## Cl5Gd3O6Si2 (C2/m, no. 12)
r2SCAN+U, at the ground state's structure results
estimated depth of the Ce³⁺ 5d level below the conduction band edge: 0.63 eV

## TlMgF3 (thallium magnesium trifluoride) (Pm-3m, no. 221)
r2SCAN meta-GGA results
net magnetic moment μ: 0.00 Bohr magnetons per atom

## ZnSnSb2 (I-42d), +0.75% biaxial strain in the (110) plane
GAM results
frequency of the lowest Γ-point optical mode (negative values denote imaginary frequencies): 49.51 cm-1

## 3R-MoSe2 (R3m)
r2SCAN+rVV10 results
atomic volume: 20.6 A^3/atom

## Ir2Mg2TiVZn2 (P-4m2, no. 115), 1/1 superlattice
HSE06 hybrid DFT results
calculated electronic band gap: 0.00 eV

## YIrO4 (P21/c)
PBEsol+U results
total (electronic + ionic) dielectric constant: 32.7

## C8H15AlN4O8P2 (P-1, no. 2)
r2SCAN+rVV10 results
hull distance: 117 meV per atom
cohesive energy E_c: 4.83 eV/atom
density ρ: 1.77 g/cm^3

## F8GeSr2 (C2/m, no. 12)
G0W0+BSE results
binding energy E_b of the lowest-energy direct exciton: 2.017 eV
E_opt (first bright exciton): 7.847 eV
index of refraction n at a wavelength of 589 nm accounting for electron-hole attraction: 1.469

## CuAl0.75B0.25Se2 (I-42d), random alloy
r2SCAN meta-GGA results
average aluminum–selenium nearest-neighbour (NN) separation: 2.39 Å
average boron–selenium nearest-neighbour (NN) separation: 2.12 Å

## O4PtZn2 (P4322, no. 95)
r2SCAN meta-GGA results
F_vib including zero-point energy at 50 K: 66 meV per atom
F_vib including zero-point energy at 100 K: 64 meV per atom
F_vib including zero-point energy at 200 K: 55 meV per atom
F_vib including zero-point energy at 298 K: 39 meV per atom
F_vib including zero-point energy at 600 K: -48 meV per atom
F_vib including zero-point energy at 1000 K: -218 meV per atom

## ordered Hg0.25Zn0.75S (P-43m, no. 215)
r2SCAN+rVV10 results
density ρ: 5.24 g/cm^3
energy above the lowest-energy combination of other phases: 27 meV per atom
cohesive energy E_c: 3.01 eV/atom

## Ba2O6SnZr (Fm-3m, no. 225), 3 GPa
WC results
calculated E_g (direct): 4.299 eV
measured: BaZr0.5Sn0.5O3 (alloy, Pm-3m) at ambient pressure: band gap = 4.2 eV (UV-vis diffuse reflectance at room temperature)

## ordered Hf0.8Zr0.2 (R-3m, no. 166)
r2SCAN meta-GGA results
D(E_F) with spin-orbit interaction: 1.42 per eV per atom
cohesive energy with SOC: 5.85 eV/atom

## Al4Si (I4/mmm, no. 139)
vdW-DF-cx results
E_f: 0.07 eV/atom

## As3Co2NaTiW (P3m1, no. 156), temperature: 300
Boltzmann equation in PET-MAD, on a structure that the potential relaxed and DFT didn't results
fractional contribution of the wave-like channel to κ_ph at room temperature from the BTE using a machine-learning potential (MLP): 1.47 %
four-phonon scattering fraction for heat-carrying phonons at room temperature (BTE, MLIP): 4.7 %
Λ_50 at room temperature (phonon BTE, MLIP): 34.1 nm
a-axis lattice thermal conductivity at room temperature (BTE, machine-learned potential): 9.88 W/(m K)
MLIP-BTE κ_l ∥ b at room temperature: 9.88 W/(m K)
lattice thermal conductivity along [001] at room temperature obtained by solving the BTE with MLIP force constants: 1.13 W/(m K)

## AcO6Ta2 (P4/mmm, no. 123)
r2SCAN+rVV10, from the Fermi surface results
direction-averaged plasma frequency: 3.11 eV